{"compound": "C3O2Ti6", "space_group": "#12", "method": "r²SCAN", "elastic constant (C46) [GPa]": -2.8}
{"compound": "MgNSc3", "space_group": "#6", "method": "r²SCAN", "density [g/cm³]": 3.01}
{"compound": "Mo2NbV6", "space_group": "#12", "method": "r²SCAN", "bulk modulus [GPa]": 191}
{"compound": "Ga2Pt9Ti", "space_group": "#123", "method": "r²SCAN", "electrons per atom (filled shells, Ti 3d)": 2.7, "band centre from the Fermi level (filled shells, Ti 3d) [eV]": -3.14, "electrons per atom (filled shells, Pt 5d)": 8.9, "band centre from the Fermi level (filled shells, Pt 5d) [eV]": -3.62, "electrons per atom (filled shells, Ga 4s)": 1.3, "band centre from the Fermi level (filled shells, Ga 4s) [eV]": -6.92}
{"compound": "copper metasilicate", "space_group": "#51", "method": "LDA+U+SOC", "remark": "not the ground state", "computed widest gap near the Fermi level [eV]": 1.275, "computed gap between filled and empty levels [eV]": 1.266, "lab value": "CuSiO3 (dehydrated dioptase, R-3): band gap = 3.52 eV (powder, 300 K, UV-VIS reflectance)"}
{"compound": "CuMg4O5 (60-1) surface", "space_group": "#12", "system": "terminated by CuMg4O5 over CuMg4O5", "method": "r²SCAN", "outer atoms move out from slab middle (O) [Å]": 0.05, "outer atoms move out from slab middle (Mg) [Å]": -0.01, "outer atoms move out from slab middle (Cu) [Å]": 0.09}
{"compound": "BaO13Ti4Zr2 (201) surface", "space_group": "#12", "method": "r²SCAN", "remark": "perhaps lowered by a distortion", "surface energy [J/m2]": 0.4}
{"compound": "AuGeSc2", "space_group": "#11", "method": "r²SCAN", "elastic constant (C46) [GPa]": -2.6}